We ran PET-OMAD-S (machine-learned potential) on Ga4NAs3 (P-43m, #215) and found that its VRH shear modulus G is 45.51 GPa, its VRH-averaged elastic modulus E is 115.2 GPa, its elastic stiffness constant C11 is 124.5 GPa, its elastic stiffness constant C12 is 60.70 GPa, its elastic stiffness constant C44 is 57.76 GPa and its Poisson's ratio (Voigt–Reuss–Hill average) is 0.266.
When PbTa2O6 (P-31m) is calculated with PET-OMAD-S (machine-learned potential), the VRH shear modulus G is 41.90 GPa, the VRH-averaged elastic modulus E is 110.0 GPa, the elastic stiffness constant C11 is 227.3 GPa, the elastic stiffness constant C12 is 120.7 GPa, the elastic stiffness constant C13 is 56.66 GPa and the elastic stiffness constant C33 is 91.05 GPa.
When MgCdTi2O6 (R3, #146) is calculated with MACE-MPA-0 (machine-learned potential), the VRH shear modulus G is 57.13 GPa, the VRH-averaged elastic modulus E is 151.1 GPa, the frequency of the highest optical mode at Γ in the computed cell is 780.3 cm⁻¹, the alloy formation enthalpy from the R3c parent compounds CdTiO3 and MgTiO3 is 7.896 meV/atom, the Poisson's ratio (Voigt–Reuss–Hill average) is 0.323 and the polycrystalline longitudinal elastic wave velocity v_l is 6.710 km s⁻¹.
When HfPtSi (Pnma, #62) is calculated with DFT (PBEsol), the VRH shear modulus G is 111.2 GPa, the VRH-averaged elastic modulus E is 283.4 GPa, the Poisson's ratio (Voigt–Reuss–Hill average) is 0.275, the polycrystalline longitudinal elastic wave velocity v_l is 5.035 km s⁻¹, the transverse sound velocity v_t of the polycrystalline aggregate is 2.806 km s⁻¹ and the θ_D from the mean sound velocity is 371.1 K.
When rock-salt CaTe (-2% biaxial strain in the (111) plane) is calculated with DFT (PBEsol), the VRH shear modulus G is 26.88 GPa, the VRH-averaged elastic modulus E is 67.17 GPa, the E_strained − E_unstrained is 5.671 meV/atom, the average in-plane normal stress (+ tensile, − compressive) is -1.477 GPa and the Poisson's ratio (Voigt–Reuss–Hill average) is 0.249.
We ran MACE-MPA-0+D3(BJ) (machine-learned potential) on YSc2AlO6 (R3, #146) and found that its VRH shear modulus G is 79.85 GPa, its VRH-averaged elastic modulus E is 208.1 GPa, its elastic stiffness constant C11 is 309.0 GPa, its elastic stiffness constant C12 is 145.9 GPa, its elastic stiffness constant C13 is 108.6 GPa and its elastic stiffness constant C33 is 254.2 GPa.
We ran DFT (PBE) on wurtzite ZnTe and found that its VRH shear modulus G is 22.36 GPa, its VRH-averaged elastic modulus E is 57.38 GPa, its elastic stiffness constant C11 is 76.09 GPa, its elastic stiffness constant C12 is 31.91 GPa and its elastic stiffness constant C13 is 22.62 GPa. When ZnTe (F-43m) is measured, the shear modulus is 23.5 GPa and the Young's modulus is 61.3 GPa (bulk sample, nanoindentation).
We ran MACE-MPA-0 (machine-learned potential) on TaWTiRu (F-43m, #216) and found that its VRH shear modulus G is 77.95 GPa, its VRH-averaged elastic modulus E is 213.4 GPa, its elastic stiffness constant C11 is 377.5 GPa, its elastic stiffness constant C12 is 218.1 GPa, its elastic stiffness constant C44 is 76.79 GPa and its Poisson's ratio (Voigt–Reuss–Hill average) is 0.369.
When Sr2NH (R-3m, #166) (-1.2% uniaxial strain along [11-20]) is calculated with DFT (PBEsol), the VRH shear modulus G is 31.74 GPa, the VRH-averaged elastic modulus E is 77.28 GPa, the E_strained − E_unstrained is 0.892 meV/atom, the σ_uniaxial (tensile > 0) is -1.199 GPa and the Poisson's ratio (Voigt–Reuss–Hill average) is 0.217.
When NbRuRhAl (P4mm, #99) is calculated with PET-OMat-S (machine-learned potential), the VRH shear modulus G is 72.31 GPa, the VRH-averaged elastic modulus E is 194.2 GPa, the elastic stiffness constant C11 is 276.2 GPa, the elastic stiffness constant C12 is 152.4 GPa, the elastic stiffness constant C13 is 180.8 GPa and the elastic stiffness constant C33 is 271.3 GPa.
We ran DFT (PBEsol) on NaCl-type LaP and found that its VRH shear modulus G is 46.30 GPa, its VRH-averaged elastic modulus E is 115.9 GPa, its elastic stiffness constant C11 is 180.4 GPa, its elastic stiffness constant C12 is 26.43 GPa, its elastic stiffness constant C44 is 32.52 GPa and its Poisson's ratio (Voigt–Reuss–Hill average) is 0.252.
When CaAl2C2 (P-3m1, #164) is calculated with SevenNet-l3i5 (machine-learned potential), the VRH shear modulus G is 89.86 GPa, the VRH-averaged elastic modulus E is 215.2 GPa, the elastic stiffness constant C11 is 269.6 GPa, the elastic stiffness constant C12 is 59.74 GPa, the elastic stiffness constant C13 is 46.46 GPa and the elastic stiffness constant C33 is 227.5 GPa.
We ran PET-OMAD-S (machine-learned potential) on Nb2VCN2 (I4mm, #107) and found that its VRH shear modulus G is 152.2 GPa, its VRH-averaged elastic modulus E is 387.6 GPa, its elastic stiffness constant C11 is 483.4 GPa, its elastic stiffness constant C12 is 272.2 GPa, its elastic stiffness constant C13 is 118.5 GPa and its elastic stiffness constant C33 is 580.6 GPa.
We ran PET-OMat-S (machine-learned potential) on W2SeS6O3 (Cmmm, #65) and found that its VRH shear modulus G is 33.41 GPa, its VRH-averaged elastic modulus E is 85.11 GPa, its Poisson's ratio (Voigt–Reuss–Hill average) is 0.274, its polycrystalline longitudinal elastic wave velocity v_l is 5.072 km s⁻¹, its transverse sound velocity v_t of the polycrystalline aggregate is 2.832 km s⁻¹ and its θ_D from the mean sound velocity is 330.9 K.
When HfPN3 (Amm2, #38) is calculated with DFT (PBEsol), the VRH shear modulus G is 65.11 GPa, the VRH-averaged elastic modulus E is 173.9 GPa, the Poisson's ratio (Voigt–Reuss–Hill average) is 0.335, the polycrystalline longitudinal elastic wave velocity v_l is 6.705 km s⁻¹ and the transverse sound velocity v_t of the polycrystalline aggregate is 3.338 km s⁻¹.
We ran PET-OMAD-S (machine-learned potential) on cubic InP (F-43m, #216) and found that its VRH shear modulus G is 31.63 GPa, its VRH-averaged elastic modulus E is 81.36 GPa, its elastic stiffness constant C11 is 90.39 GPa, its elastic stiffness constant C12 is 49.95 GPa, its elastic stiffness constant C44 is 42.69 GPa and its Poisson's ratio (Voigt–Reuss–Hill average) is 0.286. In experiments on it, the shear modulus is 34 GPa, the Young's modulus is 89 GPa, the C11 is 101.1 GPa (zincblende, 300 K), the C12 is 57.6 GPa (cubic ZnS structure), the C44 is 45.6 GPa (zincblende, 300 K) and the Poisson's ratio is 0.36.
We ran PET-OMAD-S (machine-learned potential) on ScAuGe (F-43m) and found that its VRH shear modulus G is 38.99 GPa, its VRH-averaged elastic modulus E is 104.5 GPa, its elastic stiffness constant C11 is 138.7 GPa, its elastic stiffness constant C12 is 94.16 GPa, its elastic stiffness constant C44 is 56.71 GPa and its Poisson's ratio (Voigt–Reuss–Hill average) is 0.340.
When brucite MgH2O2 (P-3m1) (+2.4% shear strain between [11-20] and [1-100]) is calculated with PBE+D3(BJ), the VRH shear modulus G is 42.40 GPa, the VRH-averaged elastic modulus E is 101.7 GPa, the E_strained − E_unstrained is 0.839 meV/atom, the shear stress σ_s is 1.411 GPa and the Poisson's ratio (Voigt–Reuss–Hill average) is 0.199. When unstrained MgH2O2 (P-3m1) is measured, the shear modulus is 35.8 GPa (Brillouin elastic constants).
When VNbCN (P3m1, #156) is calculated with SevenNet-l3i5 (machine-learned potential), the VRH shear modulus G is 102.1 GPa, the VRH-averaged elastic modulus E is 277.2 GPa, the elastic stiffness constant C11 is 454.0 GPa, the elastic stiffness constant C12 is 255.6 GPa, the elastic stiffness constant C13 is 238.5 GPa and the elastic stiffness constant C33 is 542.8 GPa.
When ordered Zn0.5Cd0.5Te (P-4m2, #115) is calculated with DFT-LDA, the VRH shear modulus G is 19.16 GPa, the VRH-averaged elastic modulus E is 50.99 GPa, the frequency of the highest optical mode at Γ in the computed cell is 175.6 cm⁻¹, the alloy formation enthalpy from the F-43m parent compounds CdTe and ZnTe is 11.08 meV/atom, the Poisson's ratio (Voigt–Reuss–Hill average) is 0.331 and the polycrystalline longitudinal elastic wave velocity v_l is 3.553 km s⁻¹.
We ran PET-MAD-S 1.6 (machine-learned potential) on Ba2Cd2BiAsF2 (P4mm, #99) (1 + 1 superlattice) and found that its VRH shear modulus G is 22.19 GPa, its VRH-averaged elastic modulus E is 56.41 GPa, its frequency of the highest optical mode at Γ in the computed cell is 233.9 cm⁻¹, its Poisson's ratio (Voigt–Reuss–Hill average) is 0.271, its polycrystalline longitudinal elastic wave velocity v_l is 3.232 km s⁻¹ and its transverse sound velocity v_t of the polycrystalline aggregate is 1.811 km s⁻¹.
When ordered Ge0.75Si0.25 (P-4m2, #115) is calculated with DFT (PBEsol), the VRH shear modulus G is 53.22 GPa, the VRH-averaged elastic modulus E is 129.0 GPa, the elastic stiffness constant C11 is 153.5 GPa, the elastic stiffness constant C12 is 22.61 GPa and the elastic stiffness constant C13 is 48.39 GPa.
When cubic perovskite CsCdF3 (Pm-3m) is calculated with DFT (PBEsol), the VRH shear modulus G is 26.51 GPa, the VRH-averaged elastic modulus E is 69.88 GPa, the elastic stiffness constant C11 is 113.2 GPa, the elastic stiffness constant C12 is 39.42 GPa and the elastic stiffness constant C44 is 21.19 GPa. As measured, it has a shear modulus of 28.04 GPa (cubic perovskite, 298 K, Hill average of single-crystal elastic constants, ultrasonic pulse), a C11 of 107.8 GPa (elastic wave velocities), a C12 of 40.5 GPa (elastic wave velocities) and a C44 of 25 GPa (elastic wave velocities).
We ran DFT (PBEsol) on ordered In0.5Ga0.5N (R-3m, #166) and found that its VRH shear modulus G is 95.40 GPa, its VRH-averaged elastic modulus E is 247.1 GPa, its elastic stiffness constant C11 is 335.6 GPa, its elastic stiffness constant C12 is 166.9 GPa and its elastic stiffness constant C13 is 97.73 GPa.